{"formula": "Be2SeS", "sg": "P-4m2, tetragonal", "case": "SL with (m, n) = (1, 1)", "xc": "PET-OMAD-S (machine-learned potential)", "mean lattice thermal conductivity at 300 K [W/(m K)]": 86.56, "lattice thermal conductivity across the c axis at 300 K [W/(m K)]": 96.70, "lattice thermal conductivity along the c axis at 300 K [W/(m K)]": 66.30, "mean lattice thermal conductivity at 300 K with a single isotope of each element [W/(m K)]": 119.0}
{"formula": "Co3IrO6", "sg": "R3, rhombohedral", "xc": "DFT-HSE06", "band gap by HSE06 [eV]": 0.82}
{"formula": "ThCu2AsN", "sg": "Cmcm, orthorhombic", "xc": "DFT-r2SCAN", "formation energy [eV per atom]": -0.8}
{"formula": "PbV2O6", "sg": "P-3, trigonal", "xc": "DFT-HSE06", "calculated band gap [eV]": 2.7, "observed": "PbV2O6 (Pnma): band gap 2.6 eV"}
{"formula": "TiSiC2", "sg": "P3m1, trigonal", "case": "+0.75% axial strain in the [11-20] direction", "xc": "DFT (LDA)", "energy relative to the unstrained cell [meV/atom]": 0.491, "uniaxial stress, positive in tension [GPa]": 1.842}
{"formula": "ZrGeTe", "sg": "P4/nmm", "xc": "DFT-r2SCAN", "bulk modulus [GPa]": 39}
{"formula": "Ta2Co", "sg": "Fd-3m, cubic", "xc": "DFT-r2SCAN", "density [g/cm³]": 14.82, "energy above competing phases [meV/atom]": 191, "cohesive energy [eV/atom]": 6.87, "states at Fermi level [per eV per atom]": 0.89}
{"formula": "NbP5O15", "sg": "C2, monoclinic", "xc": "DFT-r2SCAN", "formation energy [eV per atom]": -2.3}
{"formula": "Th2Al2C3", "sg": "Pnnm", "xc": "DFT-r2SCAN", "formation energy [eV per atom]": -0.5}
{"formula": "In2BP3", "sg": "I-4m2, tetragonal", "xc": "PET-OMat-S (machine-learned potential)", "remark": "without LO-TO splitting", "highest zone-center phonon [cm⁻¹]": 585}
{"formula": "theta-Al2Cu", "sg": "I4/mcm", "xc": "DFT-PBEsol", "elastic constant C33 [GPa]": 194.8, "elastic constant C44 [GPa]": 28.70, "Poisson's ratio (Hill average)": 0.324, "longitudinal speed of sound in a polycrystal [km/s]": 6.091, "transverse speed of sound in a polycrystal [km/s]": 3.109, "elastic Debye temperature [K]": 425.5, "observed": "Poisson's ratio 0.34, Debye temperature 402 K (single crystal, from elastic constants, pulse-echo-overlap elastic constants at 4.2 K)"}
{"formula": "Th7Fe3", "sg": "P63mc, hexagonal", "xc": "DFT-r2SCAN", "bulk modulus [GPa]": 60}